First-principles data

Formula; Space group; Case; Functional; Remark; Result; measured
Y6P5F; C2/m, monoclinic; -; DFT (r2SCAN); -; "E_hull 48 meV per atom; crystal binding energy relative to isolated atoms 5.56 eV atom⁻¹; density of states at the Fermi energy 0.27 per eV per atom; bare Sommerfeld coefficient 7.6 mJ/(mol K²); D_calc 4.45 g/cc"; -
EuAg3P2S8; C2/c; -; DFT (r2SCAN); -; "E_hull 2 meV per atom; crystal binding energy relative to isolated atoms 3.55 eV atom⁻¹; density of states at the Fermi energy 0.54 per eV per atom; bare Sommerfeld coefficient 17.8 mJ/(mol K²); D_calc 4.14 g/cc"; -
LaRh2SiAs; I4mm; -; PBEsol+DMFT; -; γel 8.465 mJ/(mol K²); -
Ni3PtGa3Al; R3, rhombohedral; -; DFT (r2SCAN); -; "E_hull 55 meV per atom; crystal binding energy relative to isolated atoms 4.49 eV atom⁻¹; density of states at the Fermi energy 0.28 per eV per atom; bare Sommerfeld coefficient 5.36 mJ/(mol K²); D_calc 9.75 g/cc; spin-orbit-corrected formation energy per atom -0.518 eV atom⁻¹"; -
La3Pd4Ge4; Immm; -; DFT (r2SCAN); -; "E_hull 0.0 meV per atom; crystal binding energy relative to isolated atoms 4.94 eV atom⁻¹; density of states at the Fermi energy 0.64 per eV per atom; bare Sommerfeld coefficient 16.5 mJ/(mol K²); D_calc 7.99 g/cc"; Sommerfeld coefficient = 27 mJ/(mol K²) (below 5 K, by relaxation calorimetry, on a polycrystal)
a-Si0.18As0.19Te0.18Se0.45; -; -; r2SCAN+rVV10; a learned potential made the glass; "vibrational entropy at 300 K 4.74 k_B per atom; E_ZPE 31.9 meV per atom"; -
L12 TiIr3; Pm-3m, cubic; -1% biaxial strain in the (001) plane; PBEsol+DMFT; -; γel 6.416 mJ/(mol K²); -
Mg3Pd; Pnma, orthorhombic; -; DFT (r2SCAN); -; "E_hull 16 meV per atom; crystal binding energy relative to isolated atoms 2.71 eV atom⁻¹; density of states at the Fermi energy 0.40 per eV per atom; bare Sommerfeld coefficient 3.76 mJ/(mol K²); D_calc 3.75 g/cc"; -